Computed values

formula, symmetry, system, method, result, experiment
AlZrC2, R-3m, -, PBEsol, lowest optical phonon frequency at Γ (imaginary shown as negative) 192.0 cm^-1; 300 K lattice-scattering resistivity in the basal plane 18.06 uOhm cm; c-axis ρ_e-ph at 300 K 22.19 uOhm cm; electron-phonon coupling constant λ 0.621; electronic mean free path ℓ at 300 K 4.657 nm, -
AlP3N4, No. 215, -, PET-OMat-S (machine-learned potential), lowest optical phonon frequency at Γ (imaginary shown as negative) -489.1 cm^-1, -
Zn2CaP2, No. 164, -, PBEsol, "lowest optical phonon frequency at Γ (imaginary shown as negative) 92.78 cm^-1; directionally averaged lattice thermal conductivity κ_L at 300 K 6.786 W/mK; κ_L perpendicular to c at 300 K 7.673 W/mK; c-axis phonon thermal conductivity κ_ph at T = 300 K 5.013 W/mK; κ_l,avg (300 K, no isotope scattering) 7.011 W/mK", "thermal conductivity = 3.3 W/(m K) (295 K, experimental lattice thermal conductivity)"
GaAuO2, No. 166, -, PET-OMAD-S (machine-learned potential), lowest optical phonon frequency at Γ (imaginary shown as negative) 99.70 cm^-1, -
BeZnS2, P63mc, -, PBEsol, "lowest optical phonon frequency at Γ (imaginary shown as negative) 69.35 cm^-1; average electronic part of the relative permittivity 5.692; directionally averaged lattice thermal conductivity κ_L at 300 K 28.04 W/mK; κ_L perpendicular to c at 300 K 31.69 W/mK; c-axis phonon thermal conductivity κ_ph at T = 300 K 20.75 W/mK; κ_l,avg (300 K, no isotope scattering) 30.08 W/mK", -
NiRuSi4, No. 123, -, PBE, lowest optical phonon frequency at Γ (imaginary shown as negative) 120.8 cm^-1, -
hexagonal LaCl3, P63/m, -4.5% biaxial strain in the (0001) plane, PBEsol, "lowest optical phonon frequency at Γ (imaginary shown as negative) 82.96 cm^-1; directionally averaged lattice thermal conductivity κ_L at 300 K 2.866 W/mK; κ_L perpendicular to c at 300 K 2.301 W/mK; c-axis phonon thermal conductivity κ_ph at T = 300 K 3.996 W/mK; κ_l,avg (300 K, no isotope scattering) 2.890 W/mK", -
Ru2TaTi, No. 123, -, MACE-MPA-0 (machine-learned potential), lowest optical phonon frequency at Γ (imaginary shown as negative) 99.41 cm^-1, -
NbTaSi2, No. 187, -, PBEsol, lowest optical phonon frequency at Γ (imaginary shown as negative) 84.25 cm^-1, -
zinc-blende InP, F-43m, +1.5% biaxial strain in the (001) plane, PBEsol, "lowest optical phonon frequency at Γ (imaginary shown as negative) 287.7 cm^-1; directionally averaged lattice thermal conductivity κ_L at 300 K 66.88 W/mK; κ_L perpendicular to c at 300 K 67.57 W/mK; c-axis phonon thermal conductivity κ_ph at T = 300 K 65.50 W/mK; κ_l,avg (300 K, no isotope scattering) 67.57 W/mK", "unstrained InP (F-43m): thermal conductivity = 68 W/(m K) (300 K, handbook value); unstrained InP (cubic, F-43m): thermal conductivity = 68 W/(m K) (300 K)"
AlPO4, I-4, at 8 GPa, PBEsol, "lowest optical phonon frequency at Γ (imaginary shown as negative) 192.4 cm^-1; directionally averaged lattice thermal conductivity κ_L at 300 K 12.55 W/mK; κ_L perpendicular to c at 300 K 11.62 W/mK; c-axis phonon thermal conductivity κ_ph at T = 300 K 14.40 W/mK; κ_l,avg (300 K, no isotope scattering) 12.56 W/mK", -
CuAu-ordered GaAlN2, P-4m2, -, PBEsol, "lowest optical phonon frequency at Γ (imaginary shown as negative) 251.5 cm^-1; directionally averaged lattice thermal conductivity κ_L at 300 K 132.2 W/mK; κ_L perpendicular to c at 300 K 144.9 W/mK; c-axis phonon thermal conductivity κ_ph at T = 300 K 106.9 W/mK; κ_l,avg (300 K, no isotope scattering) 140.9 W/mK", -
WSi2Ru, No. 225, -, PET-OMAD-S (machine-learned potential), lowest optical phonon frequency at Γ (imaginary shown as negative) 146.0 cm^-1, -
Mg3Cd, Pm-3m, +1.6% uniaxial strain along [001], CHGNet 0.3.0 (machine-learned potential), lowest optical phonon frequency at Γ (imaginary shown as negative) 42.88 cm^-1, -
Al3NiCoRh, No. 99, -, PBEsol, lowest optical phonon frequency at Γ (imaginary shown as negative) 136.7 cm^-1, -
HfBa2O4, No. 139, -, PBE, lowest optical phonon frequency at Γ (imaginary shown as negative) 82.83 cm^-1; average electronic part of the relative permittivity 4.360; n_∞ (orientational average) 2.088; birefringence Δn (n_e − n_o) 0.024, -
Cd2SiGeO6, R-3, -, PET-OMat-S (machine-learned potential), lowest optical phonon frequency at Γ (imaginary shown as negative) 89.39 cm^-1, -
hcp scandium, No. 194, -3% [0001] uniaxial strain, PET-OMAD-S (machine-learned potential), lowest optical phonon frequency at Γ (imaginary shown as negative) 167.0 cm^-1, -
MgGeN2 (magnesium germanium nitride), No. 156, "biaxially strained by +3% in the (0001) plane, cell otherwise fixed", RPBE, lowest optical phonon frequency at Γ (imaginary shown as negative) 159.7 cm^-1, -
ZrHf3N4, No. 187, -, r2SCAN, lowest optical phonon frequency at Γ (imaginary shown as negative) 91.76 cm^-1, -
KN3 (potassium azide), No. 166, -, PBEsol, lowest optical phonon frequency at Γ (imaginary shown as negative) 128.9 cm^-1; average electronic part of the relative permittivity 2.232; n_∞ (orientational average) 1.494; birefringence Δn (n_e − n_o) 0.384, "KN3 (I4/mcm): electronic permittivity = 2.3, size of the birefringence = 0.14 (at 589 nm, approximate value)"
GaAlScN3, No. 156, -, PBEsol, lowest optical phonon frequency at Γ (imaginary shown as negative) 134.7 cm^-1; average electronic part of the relative permittivity 8.013; isotropically averaged linear thermal expansion coefficient (TEC) at 300 K 9.054 10⁻⁶/K; linear thermal expansion coefficient perpendicular to the c axis at 300 K 8.827 10⁻⁶/K; linear thermal expansion coefficient parallel to the c axis at 300 K 9.508 10⁻⁶/K; Grüneisen parameter at 300 K 1.963, -
LaScSb2O6, R3m, -, PBE, lowest optical phonon frequency at Γ (imaginary shown as negative) 34.69 cm^-1; average electronic part of the relative permittivity 4.110; n_∞ (orientational average) 2.027; birefringence Δn (n_e − n_o) -0.094, -
hexagonal niobium diboride, -, -, PET-MAD-S 1.6 (machine-learned potential), lowest optical phonon frequency at Γ (imaginary shown as negative) 404.4 cm^-1, -
Pd2Si (palladium silicide), No. 225, -, MACE-MPA-0 (machine-learned potential), lowest optical phonon frequency at Γ (imaginary shown as negative) 174.3 cm^-1, -
CuAlTe2 (copper aluminum ditelluride), No. 156, +0.5% biaxial strain parallel to (0001), PET-MAD-S 1.6+D3(BJ) (machine-learned potential), lowest optical phonon frequency at Γ (imaginary shown as negative) 42.61 cm^-1, -
Ti2ZrNbN4, No. 123, -, PBEsol, lowest optical phonon frequency at Γ (imaginary shown as negative) 129.6 cm^-1, -
Al3PAs2, I-4m2, -, PBEsol, "lowest optical phonon frequency at Γ (imaginary shown as negative) 88.47 cm^-1; average electronic part of the relative permittivity 9.150; directionally averaged lattice thermal conductivity κ_L at 300 K 44.15 W/mK; κ_L perpendicular to c at 300 K 48.65 W/mK; κ_l,avg (300 K, no isotope scattering) 44.15 W/mK; n_∞ (orientational average) 3.025", -
hexagonal close-packed titanium, -, "biaxially strained by -3.6% in the (0001) plane, cell otherwise fixed", PET-OMAD-S (machine-learned potential), lowest optical phonon frequency at Γ (imaginary shown as negative) 106.6 cm^-1, -
HfTi2C3, No. 139, -, PBEsol, lowest optical phonon frequency at Γ (imaginary shown as negative) 179.9 cm^-1; 300 K lattice-scattering resistivity in the basal plane 21.61 uOhm cm; c-axis ρ_e-ph at 300 K 17.72 uOhm cm; electron-phonon coupling constant λ 0.198; electronic mean free path ℓ at 300 K 18.89 nm, -
AlB2-type YB2, P6/mmm, "+2% uniaxial strain along [11-20], other dimensions held", r2SCAN, lowest optical phonon frequency at Γ (imaginary shown as negative) 346.1 cm^-1; electron-phonon coupling constant λ 0.426; electronic mean free path ℓ at 300 K 9.135 nm, -
AlMo3, No. 221, -, EAM (force field), lowest optical phonon frequency at Γ (imaginary shown as negative) 136.2 cm^-1, -